First-principles data

[r2SCAN+U] CeBrCl2 (P2_1/m, monoclinic): nearest neighbours (Ce–Cl) = 2.92 Å, nearest neighbours (Ce–Br) = 3.08 Å
[r2SCAN] LaRhF7 (P21/c): electron density of states mass = 38 m_e, effective density of conduction states at 300 K = 6e+21 per cm³, distance to the next conduction band of its spin = 0.00 eV, hole mass = 20 m_e, hole density of states mass = 16 m_e, effective density of valence states at 300 K = 1.7e+21 per cm³
[HSE06 + SOC] Al0.0625Ga0.9375As0.5P0.5/In0.1875Al0.75Ga0.0625P heterojunction on a (001) AlAs0.25P0.75 substrate: electron barrier from the first layer into the second = -0.467 eV, hole barrier from the first layer into the second = 0.692 eV, theoretical first layer's gap = 1.984 eV, theoretical second layer's gap = 2.208 eV
[MACE-MPA-0 (machine-learned potential)] SnMgNa2Se4 (I-4, tetragonal) (remark: doubtful: it relaxed to a cell whose proportions differ from the given one's by over 8%; without LO-TO splitting): highest zone-center phonon frequency = 257 cm⁻¹
[r2SCAN] AlAgMg5 (C2/c, monoclinic): density = 2.94 g/cm³
[rVV10] C4H10Se (P1): formation energy = -0.2 eV per atom
[HSEsol] MoAl31Sb8As24 (Cm): formation energy = -0.4 eV per atom
[r2SCAN] PtPd5 (C2/m, monoclinic): states at the Fermi level per eV per atom of its element (Pd 4d) = 1.30, states at the Fermi level per eV per atom of its element (Pt 5d) = 1.34
[r2SCAN] Pd2Sr3P3 (Cmcm, orthorhombic): electrons per atom (filled shells, Pd 4d) = 9.4, band centre from the Fermi level (filled shells, Pd 4d) = -3.02 eV, electrons per atom (filled shells, P 3p) = 4.3, band centre from the Fermi level (filled shells, P 3p) = -2.79 eV
[r2SCAN+rVV10] InHgAc (P6_3mc, hexagonal): density = 10.13 g/cm³, energy above competing phases = -39 meV/atom, cohesive energy = 3.06 eV/atom, states at Fermi level = 0.11 per eV per atom
[r2SCAN] AgPd2Ca2 (Immm, orthorhombic): mean phonon frequency (Ca) = 154 cm-1, mean phonon frequency (Pd) = 106 cm-1, mean phonon frequency (Ag) = 102 cm-1
[PBEsol] SrNbO3 (R-3c): resistivity from phonons at 300 K (in the basal plane) = 10.46 μΩ cm, resistivity from phonons at 300 K (along c) = 10.23 μΩ cm, electron-phonon coupling constant λ = 0.232, electrons' mean free path at 300 K = 14.53 nm [measured: SrNbO3 (Pm-3m): resistivity = 28.2 μΩ cm (film, 300 K, four-probe)]
[r2SCAN] Rh3MnV2 (Cmmm, orthorhombic): field gradient Vzz (V) = 0.46 ×10²¹ V/m², field gradient's asymmetry (V) = 0.57, quadrupole coupling size (V) = 0.581 MHz, highest NQR line (V) = 0.120 MHz, field gradient Vzz (Mn) = 0.79 ×10²¹ V/m², field gradient's asymmetry (Mn) = 0.56
[HSE06] AgTmP2Se6 (P-31c, trigonal): electronic permittivity = 6.49, refractive index = 2.55, birefringence = 0.418, reflectance below the gap = 0.190, electronic polarisability = 38.7 Å³ per formula unit
[r2SCAN+U] VSc2CaO6 (P1, triclinic): magnetisation = 0.099 T
[r2SCAN+U] MnSiO3 (C2/c, monoclinic): bulk modulus = 80 GPa [measured: bulk modulus = 88 GPa (clinopyroxene HP-C2/c, high-pressure phase)]
[r2SCAN] ordered Mg0.5Zn2.5Rh2 (C2/m, monoclinic): mean Bader charge (Mg) = 1.59 e, mean Bader charge (Rh) = -0.75 e, mean Bader charge (Zn) = 0.28 e
[r2SCAN+rVV10] OsCs2Cl5F (I4mm, tetragonal): distance to the next valence band of its spin = 0.48 eV
[r2SCAN+rVV10 with HSE06 band edges] P2/c InNbO4(010) on I41/a BaWO4(101): valence offset (film less substrate) = 0.15 eV, conduction offset (film less substrate) = -1.20 eV
[r2SCAN] CuMgCdInSe4 (I-4): electronic permittivity by r2SCAN = 7.17
[r2SCAN+U ΔSCF, scaled to measurement] Hf2Al3Y2NaO12 (I4_1/acd, tetragonal): estimated energy of Ce³⁺'s lowest 4f-5d absorption = 3.07 eV
[PBEsol] TaB4 (P6_3/mmc, hexagonal) (remark: without LO-TO splitting): highest zone-center phonon frequency = 937 cm⁻¹
[r2SCAN] wurtz-stannite CdCu2SiSe4: Frohlich binding (hole) = 14 meV, Frohlich binding (electron) = 6 meV
[r2SCAN+rVV10 shifted to the HSE06 gap] C14H12ClNO2S (P-1, triclinic): refractive index at long wavelengths = 1.82, electronic permittivity = 3.32, refractive index at 589 nm = 1.88, birefringence at long wavelengths = 0.187, birefringence at 589 nm = 0.200, Abbe number = 19
[r2SCAN+rVV10] CuRb2Cs3Sb2 (R-3m, rhombohedral): nearest neighbours (Cu–Sb) = 2.47 Å, nearest neighbours (Rb–Cu) = 3.71 Å, nearest neighbours (Cs–Sb) = 3.76 Å, nearest neighbours (Cs–Cs) = 3.91 Å
[r2SCAN] amorphous O-Al-Hf (25 at.% Al and 12.5 at.% Hf, balance O), Sn incorporated on the Hf site (SnHf), mean across sites (remark: the same calculation in HSE06 failed its lab check; a learned potential made the glass): transition level above valence band (+1/0) = 0.21 eV, transition level above valence band (0/-1) = 3.46 eV, transition level above valence band (-1/-2) = 2.80 eV, transition level above valence band (0/-2) = 3.13 eV
[r2SCAN+rVV10] NbAgRb2S4 (Fddd, orthorhombic): energy above hull = 0.0 meV/atom, cohesive energy = 4.18 eV/atom, density = 3.59 g/cm³
[r2SCAN] Pt4PdMn5 (C2/m, monoclinic): formation energy = -0.7 eV per atom
[PBEsol] Al3PtHf2 (Cmmm, orthorhombic): formation energy = -0.6 eV per atom
[HSE06] Cu3Ag4BaF12 (Im-3, cubic): theoretical least direct gap = 3.12 eV
[r2SCAN+U] NiLaF5 (C2/c, monoclinic): nearest neighbours (Ni–F) = 1.96 Å, nearest neighbours (La–F) = 2.28 Å
[rev-vdW-DF2] MoTa3Ge2C2 (P3m1, trigonal): density of states within about 0.2 eV of the Fermi level = 0.379 states/eV per atom